When CuAgZnGa (space group F-43m, #216) is calculated with DFT-r2SCAN, the unscreened Drude plasma energy is 8.29 eV, the energy of the lowest-lying plasmon is 13.02 eV, the localised surface plasmon Q factor (−ε1/ε2) for 633 nm light is 0.52, the αs (opaque sample) is 26 %, the visible light transmittance of a 10 nm film is 16 % and the mean imaginary part of the interband dielectric function from 800 to 2500 nm is 15.
We ran r2SCAN+rVV10 on HfN (100) grown on cubic LaAlO₃ (110) and found that its shortest interatomic distance across the interface is 2.08 Å and its interface dipole potential is -0.818 eV.
When ordered Cs₀.₅Rb₀.₅AlS₂ (space group C2, #5) is calculated with DFT-PBEsol, the hole effective mass mh* harmonically averaged over directions is 1.738 m_e, the isotropic shear modulus μ (Hill approximation) is 8.47 GPa, the modulus of elasticity (Hill average) is 21.77 GPa, the maximum phonon frequency at Γ (simulation cell) is 519.2 cm-1, the mixing enthalpy with respect to C2/c RbAlS₂ and C2/c CsAlS₂ is 2.749 meV per atom and the Poisson's ratio from the Hill-averaged bulk and shear moduli is 0.285.
When YRu₄B₄ (space group I4₁/acd, #142) is calculated with DFT-PBEsol, the plasma frequency along the a axis is 2.4 eV and the ωp (E ∥ c) is 2.0 eV.
We ran r2SCAN+SOC on AgMg₂InSe₄ (space group Cm, #8) (remark: The undoped crystal's own electrons and holes change the coefficient by 10 μV/K or more up to 10¹⁸ per cm³ at 600 K and up to 10¹⁹ at 900 K, and the second set's often at heavier doping and lower temperature too. Those values, of which some even have their sign reversed, hang on the gap, and on giving electrons and holes the same relaxation time. r2SCAN usually makes a gap too narrow. HSE06 gives these bands a gap of 1.15 eV) and found that its σ/τ (undoped, 600 K) is 0.016 ×10¹⁸ per Ω m s and its σ/τ (undoped, 900 K) is 0.19 ×10¹⁸ per Ω m s.
We ran DFT-r2SCAN on HfZrAuIn (space group P4mm, #99) and found that its imaginary dielectric function ε2 (interband only) at 3 eV is 12 and its imaginary dielectric function ε2 (interband only) at 5 eV is 9.9.
We ran DFT-r2SCAN on Ba₂Rh₃Ge (space group R-3m, #166) and found that its imaginary dielectric function ε2 (interband only) at 3 eV is 11 and its imaginary dielectric function ε2 (interband only) at 5 eV is 7.1.
When Y₄BBr₆ (space group Pbam, #55) is calculated with r2SCAN+rVV10, the mean atoms-in-molecules (AIM) basin volume for Y is 15.7 Å^3, the mean atoms-in-molecules (AIM) basin volume for B is 26.2 Å^3 and the mean atoms-in-molecules (AIM) basin volume for Br is 36.8 Å^3.
We ran r2SCAN with HSE06 band edges on a hafnium-site vacancy in ordered Hf₀.₂₅Zr₀.₇₅O₂ (space group P1, #1) (in the growth limit that most favours this defect) (remark: further charges may be stable) and found that its formation energy (EF = Eg/2) is 2.50 eV.
When Pd₈Pt₂In (space group C2/m, #12) is calculated with DFT-r2SCAN, the DOS at EF is 1.30 per eV per atom.
We ran PET-OMat-S (machine-learned potential) on ordered Sn₀.₅Ge₀.₁₂₅Si₀.₃₇₅ (space group Pmm2, #25) and found that its lowest q = 0 optical phonon frequency ν_opt (minus sign if imaginary) is 46.52 cm-1.
We ran DFT-PBEsol on La₄CoFeTi₂Ge₂N₆ (space group P-4m2, #115) and found that its formation energy from the elements is -1.29 eV per atom.
We ran DFT-PBEsol on Ni₂CuAl (space group I4/mmm, #139) and found that its c-axis Drude plasma frequency is 7.697 eV, its direction-averaged resistivity scaling figure of merit (ρ0λ) is 9.590 10⁻¹⁶ Ω m², its ρλ figure of merit for basal-plane transport is 13.78 10⁻¹⁶ Ω m², its product of resistivity and electron mean free path along the c direction is 5.964 10⁻¹⁶ Ω m², its energy difference ΔE with respect to the P4/mmm phase is 12.51 meV per atom and its Poisson's ratio from the Hill-averaged bulk and shear moduli is 0.313.
When InGeTaS₅ (space group P-1, #2) is calculated with DFT-HSE06, the calculated band gap is 0.78 eV.
We ran r2SCAN+rVV10 on orthorhombic SiP₂ (space group Pnma, #62) and found that its C11 is 50.5 GPa, its C12 is 17.2 GPa, its C13 is 12.9 GPa, its C22 is 184 GPa, its C23 is 8.1 GPa and its C33 is 36.3 GPa.
When Ta₂V₃Cr (space group R-3m, #166) is calculated with DFT-r2SCAN, the mean atoms-in-molecules (AIM) basin volume for Ta is 17.3 Å^3, the mean atoms-in-molecules (AIM) basin volume for V is 12.6 Å^3 and the mean atoms-in-molecules (AIM) basin volume for Cr is 15.1 Å^3.
When molybdenum-site niobium in ordered W₀.₅Mo₀.₅SeS (space group P-6m2, #187) (in the growth limit that most favours this defect) is calculated with r2SCAN+rVV10 with HSE06 band edges, the defect formation energy of the 0 charge state for EF at the valence band edge is 0.75 eV and the defect formation energy of the -1 charge state for EF at the valence band edge is 0.83 eV.
We ran r2SCAN+rVV10 with HSE06 band edges on arsenic on the indium site in chalcopyrite In₀.₅Al₀.₅As (in the growth limit that most favours this defect) and found that its formation energy (EF = Eg/2) is 1.36 eV.
We ran DFT (LDA) on BiAsS3 (space group R3m) and found that its V/N is 21.7 Å^3/atom.
When Y₆RuRh₅ (space group Cmmm, #65) is calculated with DFT-r2SCAN (remark: metallic, and in good metals electrons carry most of the heat), the ratio of bulk to shear moduli (K/G) is 2.71, the speed of sound (longitudinal) is 4.69 km s⁻¹, the shear-wave speed cs is 2.33 km s⁻¹, the average sound speed v_avg is 2.62 km s⁻¹, the Debye temp. is 288 K and the minimum lattice thermal conductivity κ_min is 0.71 W m⁻¹ K⁻¹.
When Mg₂TiRh₃ (space group P4/mmm, #123) is calculated with DFT-r2SCAN, the average Bader charge of Mg is 1.58 e, the average Bader charge of Ti is 1.53 e and the average Bader charge of Rh is -1.56 e.
When La₂AlSn₈ (space group P4/mmm, #123) is calculated with DFT-r2SCAN, the average Bader charge of La is 1.34 e, the average Bader charge of Al is 0.87 e and the average Bader charge of Sn is -0.45 e.
We ran PET-OMAD-S (machine-learned potential) on Cu₂InGa₄ (space group C2/m, #12) (-1.5% isotropic strain within the (100) plane) and found that its V/N is 16.7 Å^3/atom.
We ran DFT-r2SCAN on the vacancy-copper pair (V_As–Cu_Ga) in GaAs and found that its metastable (1+/0) charge transition level above the VBM is 0.44 eV, its metastable (0/1-) charge transition level above the VBM is 0.13 eV and its metastable (1-/2-) charge transition level above the VBM is 1.05 eV.
We ran PET-OMat-S (machine-learned potential) on BaSbO₃ (space group C2/m, #12) (+2.25% strain applied along the [001] axis) and found that its V/N is 15.9 Å^3/atom.
When CoNbO₄ (space group C2/m, #12) is calculated with r2SCAN+U, the mean Co on-site force constant is 464 N/m, the mean Nb on-site force constant is 594 N/m and the mean O on-site force constant is 275 N/m.
We ran r2SCAN+U+rVV10 on TlVF₂ (space group R-3m, #166) and found that its V/N is 18.6 Å^3/atom.
We ran DFT-r2SCAN on MgPd₂F₈ (space group C2/m, #12) and found that its separation of the two highest valence bands in the VBM spin channel is 0.01 eV.
When V₁₂CoGe₃ (space group Pmmm, #47) is calculated with DFT-r2SCAN, the average Bader charge of V is 0.47 e, the average Bader charge of Co is -1.46 e and the average Bader charge of Ge is -1.41 e.
When a (12-30)-oriented Y₃MnAlS₇ surface (space group P6₃, #173) (terminated by 2 S over S) is calculated with DFT-r2SCAN, the energy of filled surface states above the top of the valence band is 0.72 eV, the bulk CBM minus lowest unoccupied surface-state energy is 0.12 eV and the scalar surface stress ½ Tr f (positive if tensile) is -0.1 N/m.
When KYS₂ (space group P6₃/mmc, #194) (in the unit cell of RbYS₂) is calculated with DFT-HSE06, the calculated band gap is 3.37 eV. In the lab, KYS2 (R-3m) shows a band gap of 4.01 eV (doped, band edge in photoluminescence excitation).
We ran r2SCAN+SOC on electrons in AgAuP3 (space group C2/m) (remark: The undoped crystal's own electrons and holes change the coefficient by 10 μV/K or more up to 10¹⁸ per cm³ at 300 K, up to 10¹⁹ at 600 K and up to 10¹⁹ at 900 K, and the second set's often at heavier doping and lower temperature too. Those values hang on the gap, and on giving electrons and holes the same relaxation time. r2SCAN usually makes a gap too narrow. HSE06 gives these bands a gap of 0.56 eV) and found that its 900 K Seebeck coefficient when doped to 1e+18 carriers per cubic centimeter is -93 uV/K, its 900 K Seebeck coefficient when doped to 1e+19 carriers per cubic centimeter is -155 uV/K and its 900 K Seebeck coefficient when doped to 1e+20 carriers per cubic centimeter is -150 uV/K.